First-principles data

At the r²SCAN level, Ca<sub>2</sub>FeIr<sub>3</sub>Si<sub>4</sub> (No. 115) shows a plasma frequency of 2.99 eV, a rms Fermi velocity of 3.30 ×10⁵ m/s, a resistivity times mean free path of 19.5 ×10⁻¹⁶ Ω m², a lowest plasma frequency of 1.52 eV, a highest plasma frequency of 3.50 eV and a resistivity times mean free path along best axis of 14.5 ×10⁻¹⁶ Ω m². At the HSE level, Ca<sub>2</sub>ScMoO<sub>6</sub> (No. 12) shows a theoretical band gap of 1.52 eV. According to r²SCAN, Ti2CoIr2CuAl2 (P-4m2) has a volume of 13.7 Å³ per atom. At the r²SCAN level, a (10-11) slab of Ti<sub>2</sub>InN (No. 194) (outermost layer a half layer of N, subsurface In) shows a work function of 4.02 eV. According to r²SCAN, Si2ON2 (Cmc21) has a bulk modulus of 136 GPa. At the GGA-PBEsol level, GeSi7 (Cm) shows a theoretical band gap of 0.44 eV. At the r²SCAN level, Fe<sub>7</sub>P<sub>4</sub> (No. 187) shows an energy of formation of -0.25 eV per atom. At the r²SCAN with spin–orbit coupling level, hole transport in γ′-GaSe shows a highest power factor over relaxation time (300 K) of 5.2 ×10¹⁰ W/(m K² s), a highest power factor over relaxation time (600 K) of 13 ×10¹⁰ W/(m K² s) and a highest power factor over relaxation time (900 K) of 22 ×10¹⁰ W/(m K² s). According to r²SCAN+rVV10, BaCuSb (No. 187) has an interband onset of 1.36 eV, a sunlight absorbed by an opaque piece of 59 %, a daylight through a 10 nm film of 32 %, a width of hyperbolic range of 0.00 eV and a mean interband ε2 from 800 to 2500 nm of 0.55. According to r²SCAN, a (111) slab of Ca<sub>16</sub>MnSi<sub>7</sub>O<sub>32</sub> (No. 1) has a surface energy of 0.94 J/m². According to HSE, BaRuOF<sub>4</sub> (No. 57) has a theoretical least direct gap of 2.02 eV. According to r²SCAN, CaSn<sub>2</sub>S<sub>3</sub> (No. 11) has an energy above hull of 66 meV/atom, a cohesive energy of 3.99 eV/atom, a density of 4.12 g/cm³ and a formation energy with spin-orbit coupling of -1.072 eV/atom. At the r²SCAN level, SnSb (No. 51) (periodic 3/3 multilayer) shows a volume of 28.4 Å³ per atom. When SnSb (Fm-3m) is measured, the volume is 28.79 Å³/atom (diffraction). According to MACE-MPA-0 (machine-learned potential), CdCu<sub>2</sub>O<sub>3</sub> (No. 65) (remark: without LO-TO splitting) has a top optical phonon of 522 cm⁻¹. According to r²SCAN+rVV10 with HSE06 band edges, Ia-3 La2O3(110) on Fm-3m HgF2(110) has a valence offset (film less substrate) of 1.55 eV and a conduction offset (film less substrate) of 3.98 eV. At the r²SCAN+rVV10 level, an Au(111)/HfN(001) stack shows a work of separation of 2.79 J/m², a contact angle of 0 degrees and a spacing of 2.56 Å.